Calculated properties

orthorhombic perovskite RhNdO3, at 300 K
functional: r²SCAN
phonon thermal conductivity along the a axis: 8.3 W/m·K
κL along b: 7.2 W/m·K
κL along c: 7.4 W/m·K

FeSr2TeO6 (P-1)
functional: r2SCAN+U
ΔEf: -2.29 eV per atom

PuCr2CuO8 (Cmmm)
functional: r2SCAN+U
nearest-neighbour Cr–O distance: 1.87 angstrom
nearest-neighbour Cu–O distance: 1.98 angstrom
nearest-neighbour Pu–O distance: 2.04 angstrom

NbMoRuCo3 (R3m)
functional: PET-OMat-S (machine-learned potential)
remark: without LO-TO splitting
ω_max(Γ): 356 cm^-1

Zr (zirconium) (P6/mmm), no spin
functional: r²SCAN
mean atomic volume: 23.1 Å^3/atom
experiment: Zr (Im-3m): volume = 23.72 Å³/atom (diffraction)

BeZn2S3 (P3m1)
functional: PBEsol on HSE06 bands with spin–orbit coupling
one-third of the trace of the electron mobility tensor at 300 K: 141.4 cm² V⁻¹ s⁻¹
300 K electron mobility parallel to the basal plane: 136.5 cm² V⁻¹ s⁻¹
μe along c at 300 K: 151.4 cm² V⁻¹ s⁻¹
isotropically averaged hole mobility (T = 300 K): 56.34 cm² V⁻¹ s⁻¹
hole mobility in the ab plane at 300 K: 70.53 cm² V⁻¹ s⁻¹
hole mobility μh along [001] at 300 K: 27.96 cm² V⁻¹ s⁻¹

rhombohedral iron trifluoride (R-3c), at 600 K
functional: r2SCAN+U
wavenumber below which vibrational modes carry 50% of the heat current: 85 cm^-1
wavenumber below which vibrational modes carry 90% of the heat current: 335 cm^-1

GdLi3I2Br4 (C2)
functional: r2SCAN+rVV10
electron density-of-states effective mass: 33 m_0
conduction band effective density of states Nc at 300 K: 4.7e+21 cm^-3
spacing of the two lowest conduction bands in the spin channel of the CBM: 0.04 eV
absolute energy difference between the majority- and minority-spin conduction band edges: 0.82 eV
hole effective mass mh*: 0.92 m_0
m*_DOS,h: 1.1 m_0

cubic Y3KF10
functional: r2SCAN shifted to the HSE06 gap
n∞: 1.50
ε∞: 2.26
n(589 nm): 1.51
Abbe number (νd): 100
direct optical absorption onset E_onset at 1 μm⁻¹: 9.47 eV
theoretical energy difference ΔE (absorption onset minus band gap): 0.30 eV
experiment: refractive index = 1.4856 (cubic, at 600 nm, 300 K)

Cd2NaCsP2 (P4mm), on the lattice of CsNaMg2P2
functional: HSE06
theoretical energy band gap: 0.88 eV

Ir6ZrHf (P4/mmm)
functional: r²SCAN
reflectivity at 450 nm: 49 %
reflectivity at 550 nm: 47 %
reflectivity at 633 nm: 53 %
reflectivity at 650 nm: 53 %

Mg(10-10)–PtSe2 monolayer interface
functional: r2SCAN+rVV10
unrelaxed work of separation W_sep: 0.856 J/m²
sheet-to-surface distance: 2.02 angstrom
work function Φ of the contact: 3.79 eV

Cd3Sn2S3Se2 (Imm2)
functional: PBEsol
hole eff. mass (directional harmonic avg.): 2.536 m_0

Rh6PtSn (C2/m)
functional: r²SCAN
bulk modulus K: 240 GPa

PaNH2 (Pmmn)
functional: r²SCAN
theoretical Eg (direct): 0.47 eV
bandgap calculated with spin–orbit coupling (SOC): 0.41 eV

HfCoGe2 (P4/nmm)
functional: r²SCAN
theoretical energy band gap: 0.00 eV